Researchers measured GaSe (P63/mmc, 8 atoms per cell, diffraction) and found that its cell volume is 193 Å³. Researchers measured ErVB4 (Pbam, 24 atoms per cell, 293 K, diffraction) and found that its cell volume is 238 Å³. Researchers measured BaCuSi4O10 (Han blue, tetragonal, P4/ncc, Z = 4) and found that its cell volume is 892 Å³. Researchers measured WSi2 (C11b, I4/mmm, Z = 2, single crystal, single-crystal X-ray diffraction) and found that its cell volume is 81 Å³. Researchers measured PbF4 (SnF4 type, I4/mmm, Z = 2) and found that its cell volume is 145 Å³. When Li3PO4 (Pnma, Z = 4, diffraction) is measured, the cell volume is 303 Å³. When Cr2(SO4)3 (hexagonal, R-3, hexagonal axes, 102 atoms per cell) is measured, the cell volume is 1260 Å³. When LiCd (B32 (NaTl type), Fd-3m, Z = 8) is measured, the cell volume is 299 Å³. When CsVBr3 (P63/mmc, Z = 2, diffraction) is measured, the cell volume is 314 Å³. Researchers measured CdIn2O4 (Fd-3m, 56 atoms per cell, diffraction) and found that its cell volume is 770 Å³. When KZnF3 (cubic perovskite, Pm-3m, Z = 1) is measured, the cell volume is 67 Å³. Researchers measured Th2Te3O11 (P21/c, Z = 4, 293 K, diffraction) and found that its cell volume is 866 Å³. Researchers measured Ca3AsN (Pnma, 20 atoms per cell, powder diffraction) and found that its cell volume is 431 Å³. Researchers measured SrWO4 (tetragonal, I41/a, Z = 4) and found that its cell volume is 347 Å³. When TlMnCl3 (G0, cubic perovskite, Pm-3m, 5 atoms per cell, 300 K) is measured, the cell volume is 125 Å³. When Zr3Fe (Cmcm, Z = 4, polycrystal, powder XRD) is measured, the cell volume is 322 Å³.